Formula	Symmetry	Functional	Pressure derivative of the band gap [meV/GPa]	Computed dE_g/d ln V [eV]	Computed slope of the minimum direct gap vs. ln(V/V$_{0}$) [eV]	d(log moment)/d(log volume)	Bulk modulus −V(∂P/∂V) [GPa]	experiment
chromium silicon telluride (CrSiTe$_{3}$)	R$\bar{3}$	r2SCAN+rVV10	-6.2	0.15	-0.02	0.25	24.6	bulk modulus 37 GPa